Calculated properties

Formula & Symmetry & Case & Functional & Remark & Result & observed \\
\hline
ordered ZnSe$_{0.75}$S$_{0.25}$ & R3m, rhombohedral & - & a hybrid's calculation of manganese's light (HSE06 ΔSCF on r²SCAN+U's structure, scaled to measurement) & - & Mn²⁺ emission energy 2.16 eV & - \\
In$_{2}$PuO$_{6}$ & P4$_{2}$/mnm, tetragonal & - & r2SCAN meta-GGA & - & E$_{hull}$ 77 meV atom⁻¹; energy of cohesion 4.94 eV/atom; mass density 7.84 g/cm³; SOC-corrected formation energy -2.203 eV/atom & - \\
α-CsPbI$_{3}$ & - & - & r²SCAN+rVV10 & - & bulk modulus B$_{0}$ 18 GPa & CsPbI3 (Pnma): bulk modulus 14 GPa (powder, synchrotron XRD in a diamond anvil cell) \\
Ti$_{4}$CrN$_{4}$ & I4/m, tetragonal & +2.4% (001) biaxial strain & HISS & - & mean density of states in a window of roughly ±0.2 eV centred on E$_{F}$ 0.285 states/eV per atom; spin polarization P close to the Fermi level 9.63 %; maximum local spin moment 2.986 Bohr magnetons & - \\
ZnGaAlSe$_{4}$ & I-4, tetragonal & - & r2SCAN meta-GGA & - & formation energy per atom -0.88 eV/atom & - \\
Pb2CdS2Se & I4/mmm & - & DFT-LDA & - & computed energy separation between the highest filled and lowest empty states 0.000 eV & - \\
CsSnBiI$_{5}$Br & Cc, monoclinic & - & PET-OMAD-S+D3(BJ) (machine-learned potential) & - & formation energy per atom -1.10 eV/atom & - \\
LaCuOSe & P4/nmm, tetragonal & - & r2SCAN meta-GGA & - & highest lattice vibrational frequency 541 1/cm; highest long-wavelength LO phonon frequency ω$_{LO}$ 541 1/cm; mean vibrational frequency 183 1/cm; first-moment Debye temperature 351 K; maximum phonon gap width Δω$_{max}$ 73 1/cm; ZPVE 34.0 meV atom⁻¹ & - \\
YSc$_{4}$S$_{4}$ & C2/m, monoclinic & - & r2SCAN meta-GGA & - & reflectance at 450 nm 50 %; reflectance at 550 nm 62 %; reflectance at 633 nm 68 %; reflectance at 650 nm 69 % & - \\
SrHfVO5 & C2/c & - & HSE06 hybrid DFT & - & highest V on-site moment magnitude within atom-centered spheres 0.73 Bohr magnetons & - \\
Rb$_{9}$In$_{4}$As$_{7}$ & P-1, triclinic & - & r²SCAN+rVV10 & - & bulk modulus B$_{0}$ 20 GPa & - \\
TaNb2P3 & Imm2 & - & OFR2 & doubtful: it includes the strain energy of another functional's geometry & formation energy per atom -1.02 eV/atom & - \\
Bi$_{2}$O$_{2}$S & Pnnm, orthorhombic & - & r2SCAN meta-GGA & - & ε$_{∞}$ (isotropic average) 9.203; long-wavelength refractive index n$_{∞}$ averaged over polarisation directions 3.034 & - \\
Sc$_{2}$S$_{3}$ & Fddd, orthorhombic & self-trapped hole (STH) & r2SCAN meta-GGA & no self-trapped carrier was found & self-trapping energy 0.00 eV & - \\
C8H8Cl2N4Zn & Ccce & - & r²SCAN+SOC & - & valence-band spin-splitting energy 0.00 meV; valence-band spin-splitting strength α$_{v}$ 0.00 eV Å; magnitude of the conduction-band spin splitting 0.00 meV; conduction band spin splitting parameter α$_{c}$ 0.00 eV Å & - \\
P6/mmm SrAg$_{5}$(0001) on top of Fm-3m magnesium stannide (111) & - & - & r²SCAN+rVV10 & - & minimum interfacial distance 2.64 Å; dipole potential step across the interface 1.09 eV & - \\